| compound | space group | system | functional | result | experiment |
|---|---|---|---|---|---|
| copper tungsten oxide (Cu2WO4) | P-1 | Fe atom occupying a Cu lattice site, 2i site, fractional coordinates 0.22, 0.7, 0.4, growth regime where this defect forms most readily | r2SCAN with HSE06 band edges | formation energy (charge +2, Fermi level at VBM) 0.70 eV; formation energy (charge +1, Fermi level at VBM) 0.43 eV; formation energy (charge 0, Fermi level at VBM) 1.98 eV; formation energy (charge -1, Fermi level at VBM) 4.28 eV | - |
| Mg4Sb2O9 | P-1 | - | r2SCAN | shear modulus 84.2 GPa; E 213 GPa; Poisson's ratio ν 0.26; volumetric mass density 4.94 g/cc; bulk modulus B 150 GPa; AU 0.20 | - |
| magnesium scandium oxide (MgSc2O4) | Pnma | - | r2SCAN | net spin moment 0.00 μ_B/atom | - |
| C10H8N2S | P-1 | at a pressure of 4.5 GPa | r2SCAN+D3(BJ) | unit cell dimension a 5.238 Å; unit-cell edge length b 7.425 Å; unit cell dimension c 9.882 Å; volumetric mass density 1.790 g/cc; average nearest-neighbor distance ⟨dNN⟩ 1.165 Å; shortest H–neighbor distance in the first coordination shell 1.074 Å | C10H8N2S (P-1): a = 5.628, b = 8.359, c = 10.3 Å (120 K, X-ray diffraction, on the paper's own axes) |
| Sr-Cu-Ag compound Sr2Cu2Ag | Immm | - | r2SCAN | Cu 3d orbital occupancy per atom 9.9; occupied Cu 3d band centre relative to EF -2.79 eV; Ag 4d orbital occupancy per atom 9.9; occupied Ag 4d band centre relative to EF -4.99 eV | - |
| strontium zinc fluoride (SrZnF4) | I41/a | vacancy on the Sr sublattice | r2SCAN with HSE06 band edges | E(0/-) - E_VBM 1.13 eV; E_CBM - E(0/-) 6.48 eV; E(-/2-) - E_VBM 1.30 eV; E_CBM - E(-/2-) 6.30 eV | - |
| Na3BaO8 | I4/mmm | - | r2SCAN | bare conduction-electron plasma energy Ep 1.54 eV; unscreened plasma energy (minimum over polarisation directions) 0.92 eV; lowest plasmon energy 1.89 eV; spectral width of the transmission window above the plasmon 8.04 eV; absorptance averaged over the solar spectrum in the opaque limit 58 %; visible light transmittance of a 10 nm film 100 % | - |
| Gd6WO12 | R-3 | - | PBEsol+U | high-frequency dielectric constant 4.94; ε_ion 18.5; refractive index n 2.22; optical birefringence 0.058; electronic zero-frequency reflectivity R(0) 0.144; electronic dipole polarizability 35.5 Å³ per formula unit | - |
| Pd4S(001) grown on rhombohedral Ga2O3(01-12) | - | - | r2SCAN+rVV10 | minimum interfacial distance 2.13 Å; interface dipole potential step ΔV -0.39 eV | - |
| Ti-Ir-Ga compound Ti2IrGa3 | P63/mmc | - | r2SCAN | net spin moment 0.00 μ_B/atom | - |
| MgLa2HfO6 | R3 | - | PBEsol | C13 56.27 GPa; C33 123.5 GPa; C44 70.34 GPa; ν_VRH 0.280; longitudinal sound velocity vl (polycrystalline) 5.080 km/s; shear sound speed (polycrystalline) 2.808 km/s | - |
| vanadium tin platinum telluride (VSn2Pt2Te10) | P-3m1 | - | rev-vdW-DF2 | formation energy from the elements -0.23 eV per atom | - |
| Cs2KPa3S8 | Cm | - | HSE06 | largest sphere-integrated Pa moment magnitude 0.91 Bohr magnetons | - |
| Mg2Ti3O8 | P63mc | Mn on Mg's site, site 2b at 1/3 2/3 0.39 | r2SCAN with HSE06 band edges | E(2+/+) - E_VBM 2.92 eV; E_CBM - E(2+/+) 1.47 eV | - |
| Ni-Au-Al compound Ni2AuAl5 | P2 | - | PBEsol | formation energy from the elements -0.32 eV per atom | - |
| CaNb2Rh3 | P4/mmm | - | r2SCAN | shear modulus 21.4 GPa; E 60.1 GPa; Poisson's ratio ν 0.40; volumetric mass density 8.42 g/cc; bulk modulus B 92.5 GPa; AU 7.3 | - |